{"formula": "Sc6AsP2Te3", "sg": "C2/m", "xc": "r²SCAN", "ρλ product along the least favorable axis [×10⁻¹⁶ Ω m²]": 56.2}
{"formula": "BaSr2O3", "sg": "Immm", "case": "La on Sr's site, in the growth that favours it most", "xc": "r2SCAN with HSE06 band edges", "defect formation energy at mid-gap [eV]": -1.45}
{"formula": "Ca2Fe2Si2C(20-1)", "sg": "C2/m", "case": "terminated by Si over Fe", "xc": "r²SCAN", "vacuum work function [eV]": 4.8}
{"formula": "NbPd7Pt4", "sg": "P-1", "xc": "r²SCAN", "Nb 4d PDOS at EF (states/eV/Nb atom)": 0.39, "Pd 4d PDOS at EF (states/eV/Pd atom)": 0.80, "Pt 5d PDOS at EF (states/eV/Pt atom)": 1.15}
{"formula": "YCuS2", "sg": "P2/m", "xc": "HSE", "electronic part of the relative permittivity (εel)": 6.54, "n": 2.56, "birefringence magnitude": 0.086, "below-bandgap Fresnel reflectance": 0.192, "high-frequency polarizability α∞ [Å³ per formula unit]": 12.7}
{"formula": "CsHgNiF6", "sg": "Imma", "xc": "r2SCAN+U", "total magnetic moment per atom [μB/atom]": 0.0}
{"formula": "Ir2NiGa", "sg": "Fm-3m", "case": "platinum on the iridium site, 1-in-16 replacement", "xc": "MACE-MPA-0 (machine-learned potential)", "energy of substitution [eV]": -0.4}
{"formula": "CdHg4S2Se3(010)", "sg": "Imm2", "case": "film 8.5 angstroms in thickness", "xc": "r²SCAN", "surface electron affinity [eV]": 4.7}
{"formula": "Ag2GeTeO6", "sg": "P-31c", "case": "at 300 K", "xc": "r²SCAN", "cutoff frequency for 50% of the phonon heat transport in 100 nm grains [1/cm]": 174, "cutoff frequency for 90% of the phonon heat transport in 100 nm grains [1/cm]": 346}
{"formula": "Pb5Ge2S5Se2", "sg": "R3m", "xc": "LC-ωPBE+SOC", "calculated band-gap energy [eV]": 4.2}
{"formula": "NaCaPuF6", "sg": "P3", "xc": "r2SCAN+U", "mean Na Bader volume [Å^3]": 8.5, "mean Ca Bader volume [Å^3]": 11.2, "mean Pu Bader volume [Å^3]": 16.5, "mean F Bader volume [Å^3]": 13.4}
{"formula": "beryllium antimonide", "sg": "Ia-3", "case": "spin polarisation off", "xc": "HSE06+D3", "calculated direct band gap [eV]": 0.20, "theoretical density [g cm⁻³]": 5.05}
{"formula": "CeThN2Te", "sg": "I4mm", "xc": "r²SCAN", "energy separation between the two highest valence bands [eV]": 0.00}
{"formula": "SrCl2 (110)/Ba3As14 (010) stack", "xc": "r2SCAN+rVV10", "ideal work of separation (W_sep) [J/m²]": 0.38, "shortest interfacial contact distance [Å]": 3.03, "dipole-induced potential shift at the interface [eV]": -1.22}
{"formula": "Fm-3m KF(100) on Fd-3m Si(100), fit 3", "xc": "r2SCAN+rVV10", "ideal work of separation (W_sep) [J/m²]": 0.437, "shortest interfacial contact distance [Å]": 1.71, "dipole-induced potential shift at the interface [eV]": -2.35}
{"formula": "Na2PtC6N6", "sg": "P-31m", "case": "(0001) biaxial strain, ε = +0.5%", "xc": "HSE", "calculated smallest direct gap [eV]": 7.285, "E_strained − E_unstrained [meV atom⁻¹]": -0.006, "average in-plane stress (tensile positive) [GPa]": 0.107}
{"formula": "Ag2HgGeSeS3", "sg": "Cm", "case": "Se vacancy", "xc": "DD-RSH-CAM", "remark": "further charges may be stable", "transition level (0/2+) above Ev [eV]": 0.84, "transition level (0/2+) below Ec [eV]": 0.49}
{"formula": "SrPd2GaSn", "sg": "P4/nmm", "xc": "r²SCAN", "real permittivity ε′ at 633 nm": -11, "ε″(633 nm)": 11}
{"formula": "NiV4S8", "sg": "C2/m", "xc": "r²SCAN", "theoretical density [g cm⁻³]": 3.91}
{"formula": "wurtzite magnesium sulfide", "case": "wurtzite input cell", "xc": "GGA-PBEsol", "B0 [GPa]": 58, "experimental value": "MgS (Fm-3m): bulk modulus = 78.9 GPa (powder, high-pressure equation of state)"}
{"formula": "GeSc2Te4", "sg": "R-3m", "case": "+1.5% biaxial strain in the (0001) plane", "xc": "DFT-LDA", "softest optical mode frequency at q = 0 (negative if unstable) [1/cm]": 46.19}
{"formula": "Cs4MgBi2", "sg": "I4/mcm", "xc": "r²SCAN", "theoretical density [g cm⁻³]": 4.60, "signed distance to the hull of all other phases (positive above) [meV atom⁻¹]": 92, "atomisation energy per atom [eV per atom]": 1.75, "DOS at the Fermi level [per eV per atom]": 0.66}
{"formula": "MgSi2B12", "sg": "Pnma", "case": "indium on the silicon site, 4c site (0.08, 0.25, 0.87)", "xc": "r2SCAN with HSE06 band edges", "remark": "further charges may be stable", "FWHM at 300 K of the luminescence from hole capture by a centre of charge -1 [eV]": 0.35}
{"formula": "LiHgPS4", "sg": "I-4", "xc": "r2SCAN with spin–orbit coupling", "r²SCAN energy gap with spin-orbit interaction [eV]": 2.67}